Simulation summary

At the DFT (PBEsol) level, tetragonal MnGa$_{2}$ (P4/mmm) shows a frequency of the lowest Γ-point optical mode (negative values denote imaginary frequencies) of 131.2 cm-1.
At the r²SCAN + spin-orbit coupling level, electron carriers in triclinic Y$_{2}$SiO$_{4}$(CO$_{3}$) (P-1) shows a thermoelectric power at 900 K and a carrier density of 1e+18 cm⁻³ of -817 uV/K, a thermoelectric power at 900 K and a carrier density of 1e+19 cm⁻³ of -619 uV/K, a thermoelectric power at 900 K and a carrier density of 1e+20 cm⁻³ of -420 uV/K and a thermoelectric power at 900 K and a carrier density of 1e+21 cm⁻³ of -220 uV/K.
At the PBE0 level, Ra6TmAc(BO3)6 (R-3) (remark: 4f moments left out) shows a net spin moment of 0.00 μB per atom.
At the r²SCAN+rVV10 level, a SrFI/bismuth oxybromide van der Waals heterostructure shows an E$_{b}$ of 9.44 meV/Å^2, an interlayer distance d of 3.68 angstrom and an interface dipole Δ of -0.00578 eV.
At the DFT (r2SCAN) level, Rb2TiSi6O15 (Cc) shows a single-crystal elastic constant C46 of -8.3 GPa.
According to DFT (r2SCAN), Mg3Ti2O7 (Cmc21) (at 600 K) has a frequency at 50% cumulative lattice thermal conductivity of 82 cm-1 and a frequency at 90% cumulative lattice thermal conductivity of 337 cm-1.
According to r²SCAN shifted to the HSE06 gap, cubic Cu$_{2}$MgO$_{4}$ (Fd-3m) has a n$_{∞}$ of 2.50, a high-frequency dielectric constant of 6.23, a RI at 589 nm of 2.88, a direct absorption onset at α = 1 μm⁻¹ of 2.50 eV, a computed absorption edge offset above E$_{g}$ of 0.41 eV and a direct absorption onset at α = 10 μm⁻¹ of 2.72 eV.
According to r²SCAN+rVV10, triclinic C$_{15}$H$_{14}$CoN$_{2}$O$_{4}$ (P-1) has a K$_{0}$ of 21 GPa.
When unstrained MgO (rocksalt, Fm-3m) is measured, the highest zone-centre phonon is 396.5 cm⁻¹ (single crystal, 295 K, infrared reflectance). According to DFT (PBEsol), trigonal MgO (P3m1) (same cell size and shape as ZnO) (remark: without LO-TO splitting) has an ω$_{max}$(Γ) of 671 cm-1.
According to SevenNet-0 (machine-learned potential), tetragonal Rb$_{2}$Ca$_{2}$SbBi (P4mm) (remark: doubtful: it relaxed to a cell whose proportions differ from the given one's by over 8%) has a K$_{0}$ of 17 GPa.
According to r²SCAN with HSE06 band edges, the point defect $\mathrm{Al_{Zr}}$ in rhombohedral CaZr(SO$_{4}$)$_{3}$ (R3c) (in the growth environment that most promotes this defect) has a charge-state 0 formation energy (E$_{F}$ at the VB maximum) of 1.79 eV and a charge-state -1 formation energy (E$_{F}$ at the VB maximum) of 3.86 eV.
According to DFT (r2SCAN), Hg2Zn2OF6 (Fd-3m) has a V$_{zz}$ at the Zn nucleus of 2.37 ×10²¹ V/m², a Zn-site field-gradient asymmetry parameter of 0.00, a magnitude of C$_{Q}$(Zn) of 6.98 MHz, a max. NQR freq. (Zn) of 2.09 MHz, a V$_{zz}$ at the O nucleus of 0.00 ×10²¹ V/m² and a V$_{zz}$ at the F nucleus of 4.18 ×10²¹ V/m².